Within PET-OMAD-S (machine-learned potential), α-AlF3 is found to have a minimum optical phonon frequency ω_min at the Γ point (imaginary modes negative) of 86.84 cm⁻¹, an average linear thermal expansion coefficient at 300 K of 22.73 ×10⁻⁶ K⁻¹, a linear thermal expansion coefficient perpendicular to the c axis at 300 K of 32.68 ×10⁻⁶ K⁻¹, a linear thermal expansivity along c at 300 K of 2.847 ×10⁻⁶ K⁻¹, a Gruneisen gamma at 300 K of 0.737 and an isobaric heat capacity at 300 K of 76.60 J/(mol K). When AlF3 (R-3c) is measured, the heat capacity is 75.1 J/(mol K) (298 K). chalcopyrite CuInTe2 (P = 1.5 GPa) was studied in PET-OMAD-S (machine-learned potential), where its minimum optical phonon frequency ω_min at the Γ point (imaginary modes negative) equals 42.54 cm⁻¹, its average linear thermal expansion coefficient at 300 K equals 4.724 ×10⁻⁶ K⁻¹, its Gruneisen gamma at 300 K equals 0.574, its isobaric heat capacity at 300 K equals 96.60 J/(mol K) and its entropy S at T = 298.15 K equals 174.00 J/(mol K). Experimentally, CuInTe2 (I-42d) at ambient pressure has a linear thermal expansion coefficient of 8.6 10⁻⁶/K (300 K, quoted from Petrov and Shtrum) and a standard entropy of 180.8 J/(mol K) (298 K, integrated from measured Cp, low-temperature calorimetry). Within DFT-PBEsol, Ga3P2Sb [I-4m2] is found to have a minimum optical phonon frequency ω_min at the Γ point (imaginary modes negative) of 62.32 cm⁻¹, an average linear thermal expansion coefficient at 300 K of 5.780 ×10⁻⁶ K⁻¹, a Gruneisen gamma at 300 K of 0.740, an isobaric heat capacity at 300 K of 136.38 J/(mol K) and an entropy S at T = 298.15 K of 184.08 J/(mol K). CaCd2Sb2 [P-3m1] was studied in PET-OMAD-S (machine-learned potential), where its minimum optical phonon frequency ω_min at the Γ point (imaginary modes negative) equals 44.82 cm⁻¹, its average linear thermal expansion coefficient at 300 K equals 19.22 ×10⁻⁶ K⁻¹, its linear thermal expansion coefficient perpendicular to the c axis at 300 K equals 19.33 ×10⁻⁶ K⁻¹, its linear thermal expansivity along c at 300 K equals 19.00 ×10⁻⁶ K⁻¹, its Gruneisen gamma at 300 K equals 1.703 and its isobaric heat capacity at 300 K equals 125.30 J/(mol K). Ru2MoNi [P-6m2] was studied in DFT-PBEsol, where its minimum optical phonon frequency ω_min at the Γ point (imaginary modes negative) equals 107.7 cm⁻¹, its average linear thermal expansion coefficient at 300 K equals 8.244 ×10⁻⁶ K⁻¹, its linear thermal expansion coefficient perpendicular to the c axis at 300 K equals 8.034 ×10⁻⁶ K⁻¹, its linear thermal expansivity along c at 300 K equals 8.664 ×10⁻⁶ K⁻¹, its Gruneisen gamma at 300 K equals 2.308 and its isobaric heat capacity at 300 K equals 99.20 J/(mol K). Within PET-OMAD-S (machine-learned potential), LiMgPtSn [F-43m] is found to have a minimum optical phonon frequency ω_min at the Γ point (imaginary modes negative) of 118.2 cm⁻¹, an average linear thermal expansion coefficient at 300 K of 16.23 ×10⁻⁶ K⁻¹, a Gruneisen gamma at 300 K of 1.911, an isobaric heat capacity at 300 K of 94.12 J/(mol K) and an entropy S at T = 298.15 K of 131.76 J/(mol K). Within PET-OMAD-S (machine-learned potential), CuAu-ordered GaP0.5As0.5 is found to have a minimum optical phonon frequency ω_min at the Γ point (imaginary modes negative) of 83.08 cm⁻¹, an average linear thermal expansion coefficient at 300 K of 4.681 ×10⁻⁶ K⁻¹, a linear thermal expansion coefficient perpendicular to the c axis at 300 K of 8.107 ×10⁻⁶ K⁻¹, a linear thermal expansivity along c at 300 K of -2.171 ×10⁻⁶ K⁻¹, a Gruneisen gamma at 300 K of 0.568 and an isobaric heat capacity at 300 K of 45.46 J/(mol K). When GaP0.5As0.5 (alloy, F-43m) is measured, the linear thermal expansion coefficient is 5.91 10⁻⁶/K (lattice constant measurements). tetragonal LaC2 [I4/mmm] was studied in DFT-PBEsol, where its minimum optical phonon frequency ω_min at the Γ point (imaginary modes negative) equals 289.0 cm⁻¹, its average linear thermal expansion coefficient at 300 K equals 9.735 ×10⁻⁶ K⁻¹, its linear thermal expansion coefficient perpendicular to the c axis at 300 K equals 13.41 ×10⁻⁶ K⁻¹, its linear thermal expansivity along c at 300 K equals 2.390 ×10⁻⁶ K⁻¹, its Gruneisen gamma at 300 K equals 1.439 and its isobaric heat capacity at 300 K equals 60.24 J/(mol K). Li2AgIn [F-43m] was studied in PET-OMAD-S (machine-learned potential), where its minimum optical phonon frequency ω_min at the Γ point (imaginary modes negative) equals 125.5 cm⁻¹, its average linear thermal expansion coefficient at 300 K equals 23.78 ×10⁻⁶ K⁻¹, its Gruneisen gamma at 300 K equals 1.572, its isobaric heat capacity at 300 K equals 94.24 J/(mol K) and its entropy S at T = 298.15 K equals 133.40 J/(mol K). Within DFT-PBEsol, ordered AlP0.5As0.5 [P-4m2] is found to have a minimum optical phonon frequency ω_min at the Γ point (imaginary modes negative) of 114.0 cm⁻¹, an average linear thermal expansion coefficient at 300 K of 3.311 ×10⁻⁶ K⁻¹, a Gruneisen gamma at 300 K of 0.480, an isobaric heat capacity at 300 K of 42.82 J/(mol K) and an entropy S at T = 298.15 K of 48.96 J/(mol K). Within DFT-PBEsol, NbGa3 [I4/mmm] is found to have a minimum optical phonon frequency ω_min at the Γ point (imaginary modes negative) of 90.32 cm⁻¹, an average linear thermal expansion coefficient at 300 K of 11.12 ×10⁻⁶ K⁻¹, a linear thermal expansion coefficient perpendicular to the c axis at 300 K of 10.62 ×10⁻⁶ K⁻¹, a linear thermal expansivity along c at 300 K of 12.10 ×10⁻⁶ K⁻¹, a Gruneisen gamma at 300 K of 1.811 and an isobaric heat capacity at 300 K of 96.32 J/(mol K). Within DFT-PBEsol, L12 TiZn3 [Pm-3m] is found to have a minimum optical phonon frequency ω_min at the Γ point (imaginary modes negative) of 141.5 cm⁻¹, an average linear thermal expansion coefficient at 300 K of 14.01 ×10⁻⁶ K⁻¹, a Gruneisen gamma at 300 K of 1.734, an isobaric heat capacity at 300 K of 98.36 J/(mol K) and an entropy S at T = 298.15 K of 133.76 J/(mol K). Within DFT-PBEsol, Pt2Ga3 [P-3m1] is found to have a minimum optical phonon frequency ω_min at the Γ point (imaginary modes negative) of 85.85 cm⁻¹, an average linear thermal expansion coefficient at 300 K of 11.86 ×10⁻⁶ K⁻¹, a Gruneisen gamma at 300 K of 2.203, an isobaric heat capacity at 300 K of 123.50 J/(mol K) and an entropy S at T = 298.15 K of 198.35 J/(mol K). Within PET-OMAD-S (machine-learned potential), LiCu2Si [Fm-3m] is found to have a minimum optical phonon frequency ω_min at the Γ point (imaginary modes negative) of 130.9 cm⁻¹, an average linear thermal expansion coefficient at 300 K of 19.87 ×10⁻⁶ K⁻¹, a Gruneisen gamma at 300 K of 2.040, an isobaric heat capacity at 300 K of 90.52 J/(mol K) and an entropy S at T = 298.15 K of 111.16 J/(mol K). SrAs2O6 [P-31m] was studied in PET-OMAD-S (machine-learned potential), where its minimum optical phonon frequency ω_min at the Γ point (imaginary modes negative) equals 123.3 cm⁻¹, its average linear thermal expansion coefficient at 300 K equals 5.769 ×10⁻⁶ K⁻¹, its Gruneisen gamma at 300 K equals 0.776, its isobaric heat capacity at 300 K equals 162.27 J/(mol K) and its entropy S at T = 298.15 K equals 158.85 J/(mol K). Within DFT-PBEsol, ordered Si0.5Ge0.5 [P3m1] is found to have a minimum optical phonon frequency ω_min at the Γ point (imaginary modes negative) of 69.42 cm⁻¹, an average linear thermal expansion coefficient at 300 K of 4.004 ×10⁻⁶ K⁻¹, a linear thermal expansion coefficient perpendicular to the c axis at 300 K of 3.877 ×10⁻⁶ K⁻¹, a linear thermal expansivity along c at 300 K of 4.257 ×10⁻⁶ K⁻¹, a Gruneisen gamma at 300 K of 0.578 and an isobaric heat capacity at 300 K of 21.59 J/(mol K). Within DFT-PBEsol, hexagonal close-packed Os is found to have a minimum optical phonon frequency ω_min at the Γ point (imaginary modes negative) of 168.5 cm⁻¹, an average linear thermal expansion coefficient at 300 K of 4.682 ×10⁻⁶ K⁻¹, a linear thermal expansion coefficient perpendicular to the c axis at 300 K of 4.199 ×10⁻⁶ K⁻¹, a linear thermal expansivity along c at 300 K of 5.647 ×10⁻⁶ K⁻¹, a Gruneisen gamma at 300 K of 2.129 and an isobaric heat capacity at 300 K of 24.19 J/(mol K). Measurements on it find a linear thermal expansion coefficient of 4.7 10⁻⁶/K (at 273 or 293 K), a linear thermal expansion coefficient of 4.9 10⁻⁶/K (hcp, in the basal plane), a linear thermal expansion coefficient of 5.8 10⁻⁶/K (hcp, along c, 323 K), a Grüneisen parameter of 2.1 (295 K, Grüneisen's first rule) and a heat capacity of 24.7 J/(mol K) (300 K). Within DFT-PBEsol, WAs [I41md] is found to have a minimum optical phonon frequency ω_min at the Γ point (imaginary modes negative) of 100.7 cm⁻¹, an average linear thermal expansion coefficient at 300 K of 6.160 ×10⁻⁶ K⁻¹, a Gruneisen gamma at 300 K of 1.657, an isobaric heat capacity at 300 K of 47.76 J/(mol K) and an entropy S at T = 298.15 K of 65.02 J/(mol K). antifluorite Rb2S [Fm-3m] was studied in DFT-PBE, where its minimum optical phonon frequency ω_min at the Γ point (imaginary modes negative) equals 78.98 cm⁻¹, its average linear thermal expansion coefficient at 300 K equals 31.05 ×10⁻⁶ K⁻¹, its Gruneisen gamma at 300 K equals 1.443, its isobaric heat capacity at 300 K equals 76.35 J/(mol K) and its entropy S at T = 298.15 K equals 145.29 J/(mol K). Experimentally, it has a standard entropy of 134 J/(mol K) (cubic, 298 K). LiGa3 [Pm-3m] was studied in PET-OMAD-S (machine-learned potential), where its minimum optical phonon frequency ω_min at the Γ point (imaginary modes negative) equals 90.97 cm⁻¹, its average linear thermal expansion coefficient at 300 K equals 37.62 ×10⁻⁶ K⁻¹, its Gruneisen gamma at 300 K equals 2.977, its isobaric heat capacity at 300 K equals 103.76 J/(mol K) and its entropy S at T = 298.15 K equals 153.72 J/(mol K). Within DFT-PBEsol, HfAu2In [Fm-3m] is found to have a minimum optical phonon frequency ω_min at the Γ point (imaginary modes negative) of 86.17 cm⁻¹, an average linear thermal expansion coefficient at 300 K of 12.57 ×10⁻⁶ K⁻¹, a Gruneisen gamma at 300 K of 2.555, an isobaric heat capacity at 300 K of 101.68 J/(mol K) and an entropy S at T = 298.15 K of 196.20 J/(mol K). cubic ZrAl3 was studied in DFT-PBEsol, where its minimum optical phonon frequency ω_min at the Γ point (imaginary modes negative) equals 214.6 cm⁻¹, its average linear thermal expansion coefficient at 300 K equals 11.28 ×10⁻⁶ K⁻¹, its Gruneisen gamma at 300 K equals 1.656, its isobaric heat capacity at 300 K equals 92.16 J/(mol K) and its entropy S at T = 298.15 K equals 100.16 J/(mol K). In the lab, ZrAl3 (tetragonal, I4/mmm) shows a linear thermal expansion coefficient of 12.1 10⁻⁶/K. Ga3As2Sb [I-4m2] was studied in PET-OMAD-S (machine-learned potential), where its minimum optical phonon frequency ω_min at the Γ point (imaginary modes negative) equals 60.76 cm⁻¹, its average linear thermal expansion coefficient at 300 K equals 7.030 ×10⁻⁶ K⁻¹, its Gruneisen gamma at 300 K equals 0.751, its isobaric heat capacity at 300 K equals 141.84 J/(mol K) and its entropy S at T = 298.15 K equals 212.88 J/(mol K). Within DFT-PBEsol, matlockite-type BaFI [P4/nmm] is found to have a minimum optical phonon frequency ω_min at the Γ point (imaginary modes negative) of 65.50 cm⁻¹, an average linear thermal expansion coefficient at 300 K of 25.10 ×10⁻⁶ K⁻¹, a Gruneisen gamma at 300 K of 1.710, an isobaric heat capacity at 300 K of 74.88 J/(mol K) and an entropy S at T = 298.15 K of 127.44 J/(mol K). orthorhombic Ca2Si was studied in PET-OMAD-S (machine-learned potential), where its minimum optical phonon frequency ω_min at the Γ point (imaginary modes negative) equals 96.65 cm⁻¹, its average linear thermal expansion coefficient at 300 K equals 19.51 ×10⁻⁶ K⁻¹, its Gruneisen gamma at 300 K equals 1.415, its isobaric heat capacity at 300 K equals 72.15 J/(mol K) and its entropy S at T = 298.15 K equals 97.41 J/(mol K). Within DFT-PBEsol, NbP [I41md] is found to have a minimum optical phonon frequency ω_min at the Γ point (imaginary modes negative) of 188.7 cm⁻¹, an average linear thermal expansion coefficient at 300 K of 5.223 ×10⁻⁶ K⁻¹, a Gruneisen gamma at 300 K of 1.390, an isobaric heat capacity at 300 K of 42.74 J/(mol K) and an entropy S at T = 298.15 K of 41.74 J/(mol K). antifluorite Li2S [Fm-3m] was studied in DFT-PBEsol, where its minimum optical phonon frequency ω_min at the Γ point (imaginary modes negative) equals 337.9 cm⁻¹, its average linear thermal expansion coefficient at 300 K equals 21.91 ×10⁻⁶ K⁻¹, its Gruneisen gamma at 300 K equals 1.221, its isobaric heat capacity at 300 K equals 63.81 J/(mol K) and its entropy S at T = 298.15 K equals 58.95 J/(mol K). Measurements on it find a standard entropy of 61 J/(mol K) (298 K). ordered Cd0.5Zn0.5Se [P3m1] was studied in PET-OMAD-S (machine-learned potential), where its minimum optical phonon frequency ω_min at the Γ point (imaginary modes negative) equals 41.24 cm⁻¹, its average linear thermal expansion coefficient at 300 K equals 6.879 ×10⁻⁶ K⁻¹, its linear thermal expansion coefficient perpendicular to the c axis at 300 K equals 11.00 ×10⁻⁶ K⁻¹, its linear thermal expansivity along c at 300 K equals -1.361 ×10⁻⁶ K⁻¹, its Gruneisen gamma at 300 K equals 0.718 and its isobaric heat capacity at 300 K equals 48.04 J/(mol K). dolomite CaMgC2O6 was studied in DFT-PBEsol, where its minimum optical phonon frequency ω_min at the Γ point (imaginary modes negative) equals 150.8 cm⁻¹, its average linear thermal expansion coefficient at 300 K equals 8.979 ×10⁻⁶ K⁻¹, its Gruneisen gamma at 300 K equals 1.011, its isobaric heat capacity at 300 K equals 157.5 J/(mol K) and its entropy S at T = 298.15 K equals 157.3 J/(mol K). In experiments on it, the linear thermal expansion coefficient is 10.3 10⁻⁶/K (dolomite, 293 to 473 K), the Grüneisen parameter is 1.06 (dolomite, 298 K), the heat capacity is 157.53 J/(mol K) (dolomite, single crystal, 298 K) and the standard entropy is 155.2 J/(mol K) (298.15 K, evaluated compilation). Within PET-OMAD-S (machine-learned potential), SrAu2Si2 [I4/mmm] is found to have a minimum optical phonon frequency ω_min at the Γ point (imaginary modes negative) of 56.55 cm⁻¹, an average linear thermal expansion coefficient at 300 K of 16.52 ×10⁻⁶ K⁻¹, a Gruneisen gamma at 300 K of 2.281, an isobaric heat capacity at 300 K of 121.05 J/(mol K) and an entropy S at T = 298.15 K of 191.95 J/(mol K). NaYS2 [R-3m] (at 0.5 GPa) was studied in DFT-PBEsol, where its minimum optical phonon frequency ω_min at the Γ point (imaginary modes negative) equals 132.0 cm⁻¹, its average linear thermal expansion coefficient at 300 K equals 16.06 ×10⁻⁶ K⁻¹, its linear thermal expansion coefficient perpendicular to the c axis at 300 K equals 11.77 ×10⁻⁶ K⁻¹, its linear thermal expansivity along c at 300 K equals 24.65 ×10⁻⁶ K⁻¹, its Gruneisen gamma at 300 K equals 1.364 and its isobaric heat capacity at 300 K equals 94.40 J/(mol K). In2GaPSb2 [I-4m2] was studied in PET-OMAD-S (machine-learned potential), where its minimum optical phonon frequency ω_min at the Γ point (imaginary modes negative) equals 44.88 cm⁻¹, its average linear thermal expansion coefficient at 300 K equals 6.051 ×10⁻⁶ K⁻¹, its Gruneisen gamma at 300 K equals 0.679, its isobaric heat capacity at 300 K equals 142.26 J/(mol K) and its entropy S at T = 298.15 K equals 233.28 J/(mol K).